DFT results

With optB88-vdW, we obtain for manganese bismuth telluride in R$\bar{3}$m a V/N of 32.3 Å^3/atom. Experiment gives it a volume of 31.69 Å³/atom (diffraction).

With PET-MAD-S 1.6 (machine-learned potential), we obtain for Hf3TiC4 in P4/mmm a V/N of 12.0 Å^3/atom.

With DFT-r2SCAN, we obtain for B2 Cr1 Ta1 in Amm2 a V/N of 9.8 Å^3/atom.

Calculations on europium hexaboride in Pm$\bar{3}$m with DFT (LDA) yield a V/N of 9.8 Å^3/atom. In the lab, EuB6 (Pm-3m) shows a volume of 10.51 Å³/atom (diffraction).

With r2SCAN+U, we obtain for nickel cobalt pyrophosphate in C2 a V/N of 10.7 Å^3/atom.

Calculations on La8NiIn3 in P63mc with DFT-r2SCAN yield a V/N of 31.2 Å^3/atom.

Calculations on Ge1 Si3 in P3m1 (under an applied pressure of 2 GPa) with PET-MAD-S 1.6 (machine-learned potential) yield a V/N of 20.3 Å^3/atom.

With SevenNet-l3i5 (machine-learned potential), we obtain for Co3 Ru1 Sc4 in P4/mmm a V/N of 15.6 Å^3/atom.

With r2SCAN+rVV10, we obtain for C6H4BrNO3 in P21/c a V/N of 11.6 Å^3/atom. Measurements on it find a volume of 12.58 Å³/atom (293 K, diffraction).

With DFT-r2SCAN, we obtain for Mg3 Mn2 N4 in Pnma a V/N of 10.4 Å^3/atom.

With DFT-HSE06, we obtain for B5 Mo1 O20 Ta3 W1 in I4$_1$md a V/N of 8.8 Å^3/atom.

Calculations on CuCdAlS3 in Cm (-1% biaxial strain in the (001) plane) with DFT-HSE06 yield a V/N of 20.6 Å^3/atom.

With r2SCAN+D4, we obtain for NiTeSe in Pmn21 a V/N of 20.7 Å^3/atom.

Calculations on Au2 In2 Sb1 in P3m1 with DFT-PBEsol yield a V/N of 23.8 Å^3/atom.

Calculations on molybdenum triselenide in Imma with DFT-r2SCAN yield a V/N of 22.9 Å^3/atom.

Calculations on Sn4SSe3 in Pmmm with r2SCAN+SOC yield a V/N of 26.4 Å^3/atom.

Calculations on ZnCdSb2P2 in Pm (2 + 2 superlattice) with DFT-PBEsol yield a V/N of 21.4 Å^3/atom.

With r2SCAN+U+rVV10, we obtain for Br7 Cs3 V1 in P4/mbm a V/N of 36.3 Å^3/atom.

Calculations on thallium indium diselenide in R$\bar{3}$m with r2SCAN+rVV10 yield a V/N of 26.7 Å^3/atom. Measurements on TlInSe2 (I4/mcm) find a volume of 27.90 Å³/atom (diffraction).

Calculations on Fe1 Mn4 Ni4 Pt1 in P4mm with HISS yield a V/N of 13.4 Å^3/atom.

Calculations on Ba1 Ir1 in R$\bar{3}$m (under an applied pressure of 4 GPa) with DFT-PBEsol yield a V/N of 26.8 Å^3/atom.

Calculations on erbium monosilicide in Cmcm with r2SCAN0 yield a V/N of 20.6 Å^3/atom. In the lab, ErSi (Cmcm) shows a volume of 20.52 Å³/atom (diffraction).

Calculations on Ge3 O1 Ti4 in Cmmm with DFT-PBEsol yield a V/N of 15.2 Å^3/atom.

Calculations on Li3CuI4 in I-42m with r2SCAN+rVV10 yield a V/N of 30.5 Å^3/atom.